| compound | space group | case | method | remark | result | measured |
|---|---|---|---|---|---|---|
| LaYBiTe | R3m | neutral antisite Bi on the Y sublattice, calculated in a cell of 52 atoms | DFT-r2SCAN | - | DOS within ~0.4 eV of EF 0.437 states/eV per atom | - |
| Au7Ag2 | P-31m | - | N12 | doubtful | DOS within ~0.4 eV of EF 0.325 states/eV per atom | - |
| BeCu2SiSe4 | Amm2 | - | DFT-r2SCAN | - | DOS within ~0.4 eV of EF 0.153 states/eV per atom; energy per atom referenced to the I-42m atomic arrangement 41.93 meV/atom | - |
| Ti3NbC | Pm-3m | - | DFT-r2SCAN | - | DOS within ~0.4 eV of EF 1.006 states/eV per atom; max. Γ phonon freq. (computed cell) 592.5 cm^-1 | - |
| Sc2RuNi | Fm-3m | neutral Ni vacancy, 32-atom cell | DFT-PBEsol | - | DOS within ~0.4 eV of EF 0.479 states/eV per atom | - |
| MgAgZn2 | I4/mmm | Ga substitutional on Zn, substituted fraction x = 1/16 | DFT-PBEsol | - | DOS within ~0.4 eV of EF 0.274 states/eV per atom | - |
| CoPt | Pmma | - | HSEsol | not the ground state | DOS within ~0.4 eV of EF 0.353 states/eV per atom; max. Γ phonon freq. (computed cell) 235.8 cm^-1; largest single-site spin moment (m_max) 2.398 μB | CoPt (P4/mmm): ordered moment 1.7 μB (for Co, on a powder) |
| TiRu5Si4 | P4/mmm | Bi substituting for Si (site 2 of 2), 1 in 16 | DFT-r2SCAN | - | DOS within ~0.4 eV of EF 0.270 states/eV per atom | - |
| Sc3Sb2Te | P63/mmc | - | r2SCAN-L | - | DOS within ~0.4 eV of EF 0.461 states/eV per atom | - |
| Co2V2Se3S3 | Pm | 1 + 1 superlattice | optPBE-vdW | - | DOS within ~0.4 eV of EF 0.663 states/eV per atom | - |
| Cs4TlBi3 | Pmm2 | - | rMS-RPBEl | - | DOS within ~0.4 eV of EF 0.424 states/eV per atom | - |
| TaWS2Se2 | - | sheet | rMS-RPBEl | - | DOS within ~0.4 eV of EF 0.443 states/eV per atom | - |
| CuGeSiP3 | Cm | Cm order with 57% unlike pairs | DFT (LDA) | - | DOS within ~0.4 eV of EF 0.214 states/eV per atom | - |
| SrY4Pt4 | C2/m | - | SG4 | - | DOS within ~0.4 eV of EF 0.686 states/eV per atom | - |
| Zr2TeSe | Imma | - | DFT (LDA) | - | DOS within ~0.4 eV of EF 0.669 states/eV per atom | - |
| Y3ZnN | Cmcm | (100) surface, 7.0 Å film | BEEF-vdW | - | DOS within ~0.4 eV of EF 0.756 states/eV per atom | - |
| Ba2Au4AgZn3 | C222 | K substituting for Ba, 1 in 6 | DFT-r2SCAN | - | DOS within ~0.4 eV of EF 0.377 states/eV per atom | - |
| TiMo3Se8 | P-6m2 | neutral Ti interstitial, 36-atom cell | MGGAC | doubtful: the cells may differ in a second way, such as a distortion that only some of them made, so their differences needn't come from the stated change | DOS within ~0.4 eV of EF 0.372 states/eV per atom | - |
| Sc4WRu5 | P4/mmm | neutral antisite Sc on the W sublattice, calculated in a cell of 40 atoms | DFT-PBEsol | - | DOS within ~0.4 eV of EF 0.644 states/eV per atom | - |
| Ni3In | Pm-3m | Au substituting for Ni, 1 in 24 | optPBE-vdW | - | DOS within ~0.4 eV of EF 1.119 states/eV per atom; spin polarization P close to the Fermi level -23.42 %; net spin magnetic moment per cell 4.54 μB; largest single-site spin moment (m_max) 0.256 μB | - |
| CrCo8 | I4/mmm | - | DFT-PBEsol | doubtful | DOS within ~0.4 eV of EF 1.286 states/eV per atom; spin polarization P close to the Fermi level -43.83 %; largest single-site spin moment (m_max) 1.660 μB | - |
| TaNb2MoCo12 | I4mm | neutral Mo-on-Co antisite (site 3 of 4), 32-atom cell | r2SCAN+rVV10 | - | DOS within ~0.4 eV of EF 0.811 states/eV per atom | - |
| La5LuAs6 | C2/m | - | DFT-r2SCAN | - | DOS within ~0.4 eV of EF 0.086 states/eV per atom | - |
| Au4CuGa2 | Pbam | neutral Au monovacancy (13-fold site), calculated in a cell of 28 atoms | r2SCAN+D3(BJ)-ATM | - | DOS within ~0.4 eV of EF 0.300 states/eV per atom | - |
| NiSe | R-3m | Sb substitutional on Ni, substituted fraction x = 1/14 | DFT (LDA) | - | DOS within ~0.4 eV of EF 0.785 states/eV per atom | - |
| Mg5Ag2Zn | Pbam | neutral Mg vacancy (next to 4 Ag, 8 Mg and 2 Zn), 32-atom cell | DFT-r2SCAN | - | DOS within ~0.4 eV of EF 0.287 states/eV per atom | - |
| Cu2GeS3 | Imm2 | Cd substitutional on Cu, substituted fraction x = 1/10 | DFT-HSE06 | - | DOS within ~0.4 eV of EF 0.091 states/eV per atom | - |
| MgHf2 | R-3m | - | DFT-r2SCAN | - | DOS within ~0.4 eV of EF 0.569 states/eV per atom | - |
| MgCd7C4 | P-43m | - | DFT-HSE06 | - | DOS within ~0.4 eV of EF 0.057 states/eV per atom; max. Γ phonon freq. (computed cell) 427.7 cm^-1 | - |
| Zr3NbTe8 | R-3m | - | DFT-r2SCAN | - | DOS within ~0.4 eV of EF 0.418 states/eV per atom | - |
| La2AlNiO6 | C2/m | - | DFT-PBEsol | - | DOS within ~0.4 eV of EF 0.145 states/eV per atom; spin polarization P close to the Fermi level 82.67 %; max. Γ phonon freq. (computed cell) 713.2 cm^-1; largest single-site spin moment (m_max) 0.752 μB | - |
| Ni6BSi2 | P31m | neutral antisite B on the Si sublattice, calculated in a cell of 27 atoms | DFT-PBEsol | - | DOS within ~0.4 eV of EF 0.534 states/eV per atom | - |